First-principles data

LiTiO(PO4) in Pnma, (001) surface, ending in half a plane of O over Ti, O, P, O, Li2O2, O, P, O, Ti and 4 O | DFT-r2SCAN | perpendicular relaxation of the outermost oxygen atoms away from the slab's central plane 0.01 angstrom
beta-SeSn, +2% uniaxial strain along [001] | rev-vdW-DF2 | average volume per atom 27.0 Å^3/atom; vs experiment: unstrained SeSn (Fm-3m): volume 27.27 Å³/atom (diffraction)